We ran the Bethe-Salpeter equation (on r²SCAN's bands) on brannerite-type magnesium metavanadate and found that its binding energy of the lowest singlet exciton by the Bethe-Salpeter equation is 0.943 eV, its height of the first bright exciton above the lowest singlet is 0.000 meV, its separation of the lowest singlet from the first that isn't dark is 0.000 meV, its total oscillator strength of the first bright exciton is 0.29 per nm³, its best-polarised oscillator strength of the first bright exciton is 0.9 per nm³ and its height of the lowest singlet exciton above the lowest triplet is 401.3 meV.
When ClIPd [P2₁/c] is calculated with HSE, the calculated band gap is 1.8 eV.
We ran r²SCANh on Cs₂K₂Nb₄S₁₁ [C2] and found that its volume is 29 Å³ per atom.
We ran r²SCAN on an α-cristobalite-like carbon dioxide(100) slab [P4₁2₁2] (10.2 Å film) and found that its calculated band gap is 5.8 eV.
When LaS₂Sb₂U [P4/nmm] is calculated with r²SCAN, the formation energy is -1.6 eV per atom.
We ran r²SCAN on potassium hexafluorotantalate [P6₃/mmc] and found that its density is 2.96 g/cm³ and its cohesive energy is 5.26 eV/atom.
When rhombohedral barium titanate [R3m] (+0.5% biaxial strain in the (0001) plane) is calculated with rigid-ion Morse (force field) (remark: doubtful), the volume is 13 Å³ per atom. When unstrained BaTiO3 (R3m) is measured, the volume is 12.83 Å³/atom (diffraction).
We ran r²SCAN on Sr8NiSn [C2] and found that its density is 3.10 g/cm³, its cohesive energy is 2.30 eV/atom and its states at Fermi level is 0.63 per eV per atom.
When As₂BeO₆ [C2] is calculated with r²SCAN, the net magnetic moment is 0.0 μB per atom.
We ran r²SCAN+rVV10 on AlBr₇Se [R3m] and found that its net magnetic moment is 0.0 μB per atom.
We ran r²SCAN on Ga₂Li [P4/nmm] and found that its density is 4.54 g/cm³, its cohesive energy is 2.60 eV/atom and its states at Fermi level is 0.222 per eV per atom.
We ran GGA-PBEsol on MgNd [P4/mmm] and found that its lattice constant a is 3.829 Å, its lattice constant c is 3.918 Å, its density is 4.872 g/cm³, its mean distance to the nearest neighbour is 3.342 Å, its shortest distance from Mg to its first shell of neighbours is 3.342 Å and its longest distance from Mg to its first shell of neighbours is 3.342 Å.
We ran r²SCAN+rVV10 on Ca₂N₂Zn [I4/mmm] and found that its density is 3.65 g/cm³, its energy above competing phases is -113 meV/atom and its cohesive energy is 4.05 eV/atom.
When RhSi₃Th [I4mm] is calculated with PBEsol with the coupling to phonons, the Sommerfeld coefficient γ is 5.62 mJ/(mol K²).
When the (110) surface of rock-salt BaS [Fm-3m] (11.2 Å film) is calculated with GGA-PBEsol, the surface electron affinity is 2.2 eV. Measurements on BaS (cubic, Fm-3m) find a surface electron affinity of 0.84 eV (800 K).
When Cl₂InTl [Fm-3m] (temperature: 300) is calculated with self-consistent phonons (a learned potential corrected by r²SCAN+rVV10, on DFT's structure as the potential relaxed it when warm), the lowest static frequency in the superlattice at 300 K by SCPH in a potential corrected to r2SCAN is 6 cm⁻¹, the static frequency of the softest mode that doubles the cell at 300 K by SCPH in a potential corrected to r2SCAN is 6 cm⁻¹, the static frequency of the lowest optical mode at Γ at 300 K by SCPH in a potential corrected to r2SCAN is 41 cm⁻¹, the static frequency of the lowest optical mode at Γ, if it's polar, at 300 K by SCPH in a potential corrected to r2SCAN is 41 cm⁻¹, the anharmonicity σ at 300 K by SCPH as relaxed by a learned potential corrected to r2SCAN+rVV10 is 0.62 and the vibrational free energy at 300 K by SCPH in a potential corrected to r2SCAN is -95.2 meV per atom.
When Ca₃S₄Sn [Pm-3m] is calculated with r²SCAN+rVV10, the hole mass in the heaviest direction is 0.02 mₑ, the electrons' least distance to the next band, among the states near their edge is 0.00 eV, the distance from the electrons' edge to the other spin's is 0.00 eV, the distance from the holes' edge to the other spin's is 0.00 eV and the greatest mass of either carrier in any direction is 0.23 mₑ.
We ran r²SCAN+rVV10 on Br₆RaSr₂ [P-3m1] and found that its density is 4.58 g/cm³, its energy above competing phases is 32 meV/atom and its cohesive energy is 4.03 eV/atom.
When Mn3As2 [Pn-3m] is calculated with r²SCAN, the density is 5.14 g/cm³ and the cohesive energy is 3.41 eV/atom.
When CaIn₂Sn [P4/mmm] (wavelength: 532, thickness: 10) is calculated with PBEsol, for the best-conducting or the mean polarisation, the energy of the lowest plasmon for the best-conducting or the mean polarisation is 11.88 eV.
We ran r²SCAN on AgCa₃O₆Ru [R-3c] and found that its density is 5.05 g/cm³, its energy above competing phases is 32 meV/atom and its cohesive energy is 5.14 eV/atom.
We ran r²SCAN+D3(BJ) on germanium carbide [R-3m] (+3% uniaxial strain along [1-100]) and found that its hole mass (harmonic mean over directions) is 0.286 m_e.
When Be₂MnPt [P4/mmm] is calculated with r²SCAN, the net magnetic moment is 0.0 μB per atom.
When CrHNaO₅Zn [P2₁2₁2₁] is calculated with r²SCAN+rVV10, the net magnetic moment is 0.0 μB per atom.